## YOF (Pnma, orthorhombic), native fluorine interstitial
r2SCAN with HSE06 band edges results
remark: further charges may be stable
spectral width of the emission at T = 300 K (e⁻ capture, initial q = 0): 0.75 eV

## Li5TcN4 (Pmmn, orthorhombic)
r2SCAN + SOC results
spin-orbit-induced spin splitting in the valence band: 0.00 meV
α (VB spin splitting): 0.00 eV Å
spin-orbit-induced spin splitting in the conduction band: 0.00 meV
conduction-band spin-splitting constant α: 0.00 eV Å

## Ba3Pt2Bi4 (C2/m, monoclinic)
r2SCAN+rVV10 results
⟨q_Bader⟩(Ba): 1.31 e
⟨q_Bader⟩(Pt): -1.10 e
⟨q_Bader⟩(Bi): -0.43 e

## Zr2Ni4ZnAl (P-3m1, trigonal)
DFT-r2SCAN results
plasma frequency ω_p: 4.38 eV
root mean square (RMS) electron velocity on the Fermi surface: 3.87 ×10⁵ m/s
λ × ρ_0: 10.6 ×10⁻¹⁶ Ω m²
ω_p,min: 4.10 eV
Drude plasma energy (maximum over directions): 4.51 eV
ρλ product along the best axis: 10.1 ×10⁻¹⁶ Ω m²

## NbNiRh2 (P4/mmm)
DFT-r2SCAN results
mean atomic volume: 13.8 A^3/atom

## Fe2Ni9Pb (P4/mmm, tetragonal)
DFT-PBEsol results
elastic stiffness constant C13: 159.8 GPa
elastic stiffness constant C33: 262.0 GPa
elastic stiffness constant C44: 103.2 GPa
maximum spin magnetic moment on a single atom: 2.892 Bohr magnetons
VRH Poisson's ratio: 0.312
polycrystalline longitudinal sound velocity: 5.514 km s⁻¹

## MgTl2O2 (R-3m, rhombohedral)
r2SCAN+D3(BJ) results
lowest zone-center optical phonon frequency (negative if imaginary): 35.84 cm⁻¹
direction-averaged lattice contribution to the thermal conductivity at 300 K: 3.499 W/m·K
κ_L (⊥ c, 300 K): 4.578 W/m·K
κ_L,c(300 K): 1.343 W/m·K
isotropic average of the lattice thermal conductivity tensor at 300 K in the absence of isotopic disorder: 3.508 W/m·K

## HfSe2 (0001) on a SiO2 (101) [P41212] substrate
r2SCAN+rVV10 with HSE06 band edges results
valence band lineup (HfSe2 measured from SiO2): 4.05 eV
conduction band lineup (HfSe2 measured from SiO2): -2.51 eV

## MgBeS2 (I-42d, tetragonal), native beryllium interstitial, in the growth that favours it most
r2SCAN with HSE06 band edges results
formation energy at the VBM for charge state +2: -2.84 eV
formation energy at the VBM for charge state 0: 3.73 eV

## Pd2PtAg2Au2 (C2/m)
DFT-r2SCAN results
shear modulus G: 44.9 GPa
Young's modulus: 123 GPa
Poisson's coefficient ν: 0.37
volumetric mass density: 14.8 g cm⁻³
bulk modulus (K): 159 GPa
universal anisotropic index: 1.0

## NiAs-type TiSe, -2% biaxial strain in the (11-20) plane
DFT-r2SCAN results
mean atomic volume: 16.8 A^3/atom
expt.: unstrained TiSe (P63/mmc): volume 17.06 Å³/atom (diffraction)

## LuTaO4 (I41/a, tetragonal)
r2SCAN shifted to the HSE06 gap results
RI (long-wavelength limit): 2.06
ion-clamped dielectric constant: 4.25
index of refraction at 589 nm: 2.09
optical birefringence (λ → ∞): 0.069
refractive-index anisotropy at 589 nm: 0.074
Abbe number: 46
expt.: LuTaO4 (M'-type fergusonite, P2/a, P2/c): electronic permittivity 4.18 (ceramic, 300 K, infrared reflectivity fit)

## TiOBr (Pmmn, orthorhombic), at 300 K
r2SCAN+U+rVV10 results
median v_g (heat carriers, lowest-κ direction): 1.5 km s⁻¹
median phonon scattering time for heat-carrying modes in the direction of poorest heat conduction: 58 ps

## WCu4Al3 (I4/mmm)
DFT-HSE06 results
lowest zone-center optical phonon frequency (negative if imaginary): 117.2 cm⁻¹

## La4YSb5 (I4/m, tetragonal)
r2SCAN+rVV10 results
single-crystal elastic constant C16: 19.5 GPa

## La2Y2Co (C2/m, monoclinic)
DFT-r2SCAN results
average Co spin magnetic moment within the atomic sphere: 0.11 Bohr magnetons

## CsKPo (Pnma)
r2SCAN+rVV10 results
Cs 5p orbital occupancy per atom: 6.0
barycentre of the filled part of the Cs 5p band referenced to the valence band edge E_v: -8.68 eV
K 3p orbital occupancy per atom: 6.0
barycentre of the filled part of the K 3p band referenced to the valence band edge E_v: -13.85 eV
Po 6p orbital occupancy per atom: 5.3
barycentre of the filled part of the Po 6p band referenced to the valence band edge E_v: -0.39 eV

## film of TlInTe2 (110) on BeO (10-10)
r2SCAN+rVV10 results
ideal work of separation: 0.261 J/m2
shortest interatomic distance across the interface: 3.02 angstrom
interfacial dipole energy: -0.103 eV

## Ga2B3P5 (Cm, monoclinic)
DFT-r2SCAN results
harmonic average of the effective mass of holes over crystal directions: 0.278 m₀
optical transition energy (median): 5.492 eV

## Mg4Au4AlGa3 (P-43m)
PET-OMAD-S (machine-learned potential) results
mean atomic volume: 19.7 A^3/atom

## LiBaSF (P4/nmm, tetragonal)
HSE06+BSE results
binding energy E_b of the lowest-energy direct exciton: 0.589 eV
BSE refractive index at 589 nm: 2.141

## NiAs-type PtBi (P63/mmc, hexagonal)
PET-OMat-S (machine-learned potential) results
modulus of rigidity (Hill average): 30.41 GPa
Young's modulus (Voigt–Reuss–Hill average): 83.35 GPa
elastic stiffness constant C11: 141.0 GPa
elastic stiffness constant C12: 89.79 GPa
elastic stiffness constant C13: 77.60 GPa
elastic stiffness constant C33: 198.5 GPa

## Cs3Sc2Cl9 (R-3c, rhombohedral)
r2SCAN+rVV10 results
mean onsite force constant of the cesium atoms: 26 N/m
mean onsite force constant of the scandium atoms: 182 N/m
mean onsite force constant of the chlorine atoms: 66 N/m

## Sr3Ga2O6 (I4/mmm, tetragonal)
DFT-HSE06 results
theoretical band-gap energy: 2.86 eV

## BaTa2O6 (C2/m, monoclinic)
DFT-r2SCAN results
formation energy from the elements: -3.24 eV atom⁻¹

## C18H10Cl2O2Se2 (P-1, triclinic)
rVV10 results
remark: doubtful
harmonic average of the effective mass of holes over crystal directions: 4.809 m₀

## PbO2 (I4/m, tetragonal), -4.5% uniaxial strain along [110]
DFT-HSE06 results
mean atomic volume: 17.0 A^3/atom
expt.: unstrained PbO2 (P42/mnm): volume 13.88 Å³/atom (diffraction)

## CoAlTeO6 (C2/c, monoclinic)
r2SCAN+U results
hydrostatic pressure coefficient of the energy gap: 16.0 meV/GPa
theoretical band-gap deformation potential dE_g/d ln V: -2.95 eV
theoretical slope of the minimum direct gap vs. ln(V/V_0): -2.95 eV
fractional change in magnetic moment per fractional change in volume: -0.04
bulk modulus (K): 184 GPa

## SrCrTiO6 (P-1, triclinic)
DFT-r2SCAN results
formation energy from the elements: -2.71 eV atom⁻¹

## C20H20AsF6O4S12 (P-1, triclinic), at 4 GPa
rVV10 results
near-Fermi-level density of states (DOS, window half-width ≈ 0.4 eV): 0.065 states/eV per atom

## Hf7SiO16 (P1, triclinic), sulfur at an interstitial site
r2SCAN, against HSE06's band edges results
donor energy level below the bottom of the conduction band: 3.66 eV
acceptor ionization energy: 2.98 eV
distance of the deepest charge transition level from the closer band edge: 2.98 eV

## C7H6CuN4 (Cmcm, orthorhombic)
r2SCAN+rVV10 results
magnetic moment: 0.00 Bohr magnetons per atom